DFT results

When rhombohedral zinc nitrate (Zn(NO3)2) (R-3) is calculated with r2SCAN, the ab-plane hole mass is 6.2 m₀ and the hole mass parallel to the c-axis is 5.3 m₀.
We ran r2SCAN on tetragonal MnRhZn2 (I4/mmm) and found that its nearest-neighbour bond length d(Mn–Zn) is 2.68 Å and its nearest-neighbour bond length d(Rh–Zn) is 2.68 Å.
We ran r2SCAN+rVV10 on a film of NiSi(111) on RbO(011) (remark: this method failed a lab check: work of separation) and found that its ideal work of separation (W_sep) is 0.57 J/m^2.
We ran r2SCAN on triclinic CuPtF6 (P-1) and found that its modulus of rigidity (G) is 20.2 GPa, its Young's modulus (Y) is 52.9 GPa, its transverse contraction ratio is 0.31, its D_calc is 6.40 g/cc, its modulus of hydrostatic compression is 42.3 GPa and its universal anisotropy index A^U is 4.0.
When tetragonal Ba4MgIn3 (P4/mmm) is calculated with r2SCAN, the d ln M/d ln V is 3.53 and the modulus of hydrostatic compression is 22.0 GPa.
As measured, BN (hexagonal layered, P63/mmc) has a smallest direct gap of 6.36 eV (film, 300 K, photocurrent excitation spectroscopy). When BN (F-43m) is calculated with HSE06, the computed min. direct gap is 10.59 eV.
When cubic lithium zinc phosphide (LiZnP) (F-43m) is calculated with PBEsol, the computed lowest direct band-gap energy E_dir is 1.665 eV.
We ran r2SCAN+rVV10 with HSE06 band edges on P4/nmm NdSF(001) on Pnma AlO2H(100) (remark: 4f levels left out) and found that its valence band offset of NdSF with respect to AlO2H is 1.26 eV and its conduction band offset of NdSF with respect to AlO2H is -4.54 eV.
When triclinic TlCdFe2I8 (P1) is calculated with r2SCAN+U+rVV10, the barycentre of the filled part of the Fe 3d band referenced to the valence band edge E_v is -4.69 eV, the number of 5p electrons per iodine atom in filled states is 5.4 and the barycentre of the filled part of the I 5p band referenced to the valence band edge E_v is -1.58 eV.
We ran r2SCAN on orthorhombic Mg2CoRuSb2 (Ibam) and found that its mean Bader effective charge Q_B of Mg is 1.59 e, its mean Bader effective charge Q_B of Co is -0.48 e, its mean Bader effective charge Q_B of Ru is -1.07 e and its mean Bader effective charge Q_B of Sb is -0.81 e.
When monoclinic SbAlPAs (Cm) is calculated with r2SCAN, the ΔH_f is -0.1 eV/atom.
We ran r2SCAN on tetragonal Nb5Al2Sb (I4/mcm) and found that its Nb 4d PDOS at E_F (states/eV/Nb atom) is 0.41, its Al 3p PDOS at E_F (states/eV/Al atom) is 0.056, its Sb 5s PDOS at E_F (states/eV/Sb atom) is 0.006 and its Sb 5p PDOS at E_F (states/eV/Sb atom) is 0.031.
We ran r2SCAN on monoclinic SrBe2H6 (C2/m) and found that its Be quadrupolar coupling magnitude is 0.861 MHz and its highest pure quadrupole resonance frequency of beryllium is 0.480 MHz.
We ran r2SCAN+U+rVV10 on triclinic NaCu2HfCl8 (P-1) and found that its ΔH_f is -1.5 eV/atom.
We ran r2SCAN on the S–Sn complex (S_O–Sn_Si) in α-quartz silica and found that its metastable double donor level (2+/1+) above E_v is -0.14 eV.
We ran HSE06 on TaRu2 (P63/mmc) and found that its ΔH_f is -0.3 eV/atom.
We ran r2SCAN + SOC on monoclinic AgZnInSe3 (Cm) (remark: The undoped crystal's own electrons and holes change the coefficient by 10 μV/K or more up to 10¹⁹ per cm³ at 600 K and up to 10¹⁹ at 900 K, and the second set's often at heavier doping and lower temperature too. Those values, of which some even have their sign reversed, hang on the gap, and on giving electrons and holes the same relaxation time. r2SCAN usually makes a gap too narrow. HSE06 gives these bands a gap of 0.93 eV) and found that its thermoelectric power of the undoped crystal at room temperature is -447 μV K⁻¹, its thermoelectric power of the undoped crystal at 600 K is -215 μV K⁻¹ and its thermoelectric power of the undoped crystal at 900 K is -146 μV K⁻¹.
We ran r2SCAN+rVV10 on Im-3m Fe(100) on R-3m B6P(10-11) (remark: this method failed a lab check: work of separation) and found that its ideal work of separation (W_sep) is 3.63 J/m^2.
When Ba2GaAsO (P21/m) is calculated with r2SCAN and r2SCAN+rVV10, the static k value is 24.
When rhombohedral CaCrF6 (R-3) is calculated with r2SCAN, the D_calc is 2.988 g/cc and the mean nearest-neighbor separation is 1.879 Å.
When cubic Cd2AuAg (Fm-3m) is calculated with PBEsol, the ΔH_f is -0.1 eV/atom.
We ran r2SCAN on rhombohedral Li3VO4·6H2O (R3) and found that its single-crystal elastic constant C15 is 2.8 GPa.
When trigonal EuMgNi2Ge2 (P-3m1) is calculated with r2SCAN, the V_zz at the Ge nucleus is -0.28 ×10²¹ V/m², the (V_xx − V_yy)/V_zz at the Ge site is 0.07, the Ge quadrupolar coupling magnitude is 1.33 MHz and the highest pure quadrupole resonance frequency of germanium is 0.221 MHz.
When a film of K2PtCl4(100) on MgI2(0001) is calculated with r2SCAN+rVV10, the ideal work of separation (W_sep) is 0.153 J/m^2, the minimum interfacial distance is 3.57 Å and the interfacial dipole energy is -0.391 eV.
We ran LDA on tetragonal V4GaB (P4/mcc) and found that its DOS within ~0.4 eV of E_F is 0.687 states/eV per atom.
When Sr on the Ag site (Sr_Ag) in tetragonal AgIn3P2Te2 (P-4m2) (in the growth that favours it most) is calculated with r2SCAN+rVV10 with HSE06 band edges, the energy of defect formation with the Fermi level at the gap centre is 1.24 eV.
We ran r2SCAN shifted to the HSE06 gap on hexagonal Y3(SeO3)4F (P6_3) and found that its photon energy at which the direct absorption coefficient reaches 1 μm⁻¹ is 6.23 eV, its computed energy difference ΔE (absorption onset minus band gap) is 0.02 eV, its photon energy at which the direct absorption coefficient reaches 10 μm⁻¹ is 6.30 eV, its direct-transition absorption coefficient α(589 nm) is 0.00 per μm and its photovoltaic efficiency limit of a 0.5 μm film from direct optical transitions is 0.0 %.
We ran r2SCAN on orthorhombic Sc2ZrCo (Pnma) and found that its mean Bader effective charge Q_B of Sc is 1.26 e, its mean Bader effective charge Q_B of Zr is 0.16 e and its mean Bader effective charge Q_B of Co is -2.69 e.
We ran r2SCAN on orthorhombic VNiPt (Pmmm) and found that its mean Bader effective charge Q_B of V is 1.19 e, its mean Bader effective charge Q_B of Ni is -0.25 e and its mean Bader effective charge Q_B of Pt is -0.94 e.
When the junction between Cd0.5Hg0.5Se and CdSe, strained to GaSb (001) is calculated with HSE06 + SOC, the conduction band offset of CdSe with respect to Cd0.5Hg0.5Se is 0.584 eV, the valence band offset of Cd0.5Hg0.5Se with respect to CdSe is 0.293 eV, the computed E_g(Cd0.5Hg0.5Se) is 0.511 eV and the computed E_g(CdSe) is 1.39 eV.
We ran r2SCAN on Cs2SiH5F (I4mm) and found that its K/μ is 2.18, its speed of longitudinal sound waves is 2.93 km s⁻¹, its speed of sound (transverse waves) is 1.56 km s⁻¹, its average elastic wave velocity v_m is 1.74 km s⁻¹, its Θ_D is 199 K and its theoretical minimum κ_L is 0.49 W/(m·K).
When rhombohedral AlBP2 (R3m) is calculated with PBEsol, the cell volume per atom is 16 Å3/atom.